{"formula": "NaSr4(BN2)3 (Im-3m, 28 atoms per cell, X-ray diffraction)", "source": "experimental", "unit cell volume": "433.5 Å³, or 15.48 Å³ per atom"}